Ga2Se3 in Pnma, in the unit cell of Sb2Se3 by mBEEF → onset of strong absorption (10 per μm) 2.324 eV, reflectance at 589 nm 26.86 %, refractive index at 589 nm 3.115, extinction coefficient at 589 nm 0.321 [lab value: unstrained Ga2Se3 (F-43m): refractive index = 2.7 (Wemple-DiDomenico fit to the index from reflectance below the gap)]